Computed values

SrLaRh2O6 [Pmn21], (120) surface | r2SCAN meta-GGA | surface formation energy 1.40 J/m2
ordered Zr$_{1.5}$Ti$_{0.5}$PTe$_{2}$ [Pm, No. 6], cell parameters taken from Zr$_{3}$TiP$_{2}$Se$_{4}$ | r2SCAN+D3(BJ) | density of states N(E) averaged over approximately E$_{F}$ ± 0.2 eV 0.401 states/eV per atom
SrMg(SO$_{4}$)$_{2}$ [R-3, No. 148], at a temperature of 300 K | r2SCAN meta-GGA | lattice thermal conductivity (k$_{L}$) 2.1 W/(m K) | monoisotopic lattice thermal conductivity 2.2 W/(m K) | lattice contribution to the thermal conductivity with 100 nm grains 1.9 W/(m K) | phononic thermal diffusivity 0.93 mm²/s | volumetric specific heat at constant volume 2.30 MJ/(m³ K) | anharmonic linewidth/frequency (heat-capacity-weighted, %) 2.9
Sr$_{2}$BiIn$_{3}$O$_{8}$ [R3m, No. 160] | r2SCAN meta-GGA | total (electronic + ionic) dielectric constant 10.2
Ba2In2O5 [Ima2] | r2SCAN meta-GGA | unit cell dimension a 16.71 Å | b-axis lattice constant 6.136 Å | lattice constant c 5.983 Å; vs expt.: a = 16.754, b = 6.105, c = 5.973 Å (diffraction, on the paper's own axes)
Nb$_{4}$InC$_{2}$O [P-6m2, No. 187] | r2SCAN meta-GGA | plasma frequency ω$_{p}$ 4.64 eV | root-mean-square Fermi velocity 5.72 ×10⁵ m/s | ρ·λ 13.6 ×10⁻¹⁶ Ω m² | minimum plasma frequency 2.09 eV | Drude plasma energy (maximum over directions) 5.49 eV | ρλ product along the best axis 9.91 ×10⁻¹⁶ Ω m²
Fe3Ni [I4/mmm] | r2SCAN meta-GGA | ρλ figure of merit along the worst transport axis 8.96 ×10⁻¹⁶ Ω m² | charge-current spin polarization P$_{j}$ 63 %
Y$_{2}$RuSnSi [C2/m, No. 12] | r2SCAN meta-GGA | D(E$_{F}$) with spin-orbit interaction 0.52 per eV per atom